{"compound": "KBaAg", "space_group": "Cmcm", "method": "PBE", "volume [Å³/atom]": 49.2}
{"compound": "PaAsO", "space_group": "P4/nmm, #129", "method": "PBEsol with the coupling to phonons", "Sommerfeld coefficient γ [mJ/(mol K²)]": 2.07}
{"compound": "zinc-blende indium phosphide", "space_group": "F-43m, #216", "system": "neutral P on the In site (P_In), supercell of 32 atoms, under phosphorus-rich conditions", "method": "PBE+D3(BJ)", "remark": "doubtful: it includes the strain energy of another functional's geometry", "defect formation energy [eV]": 1.83}
{"compound": "NaCl-type potassium bromide", "system": "external pressure of 6 GPa", "method": "PBEsol", "volume [Å³/atom]": 28.2, "experimental value": "KBr (Fm-3m) at ambient pressure: volume 35.69 Å³/atom (diffraction)"}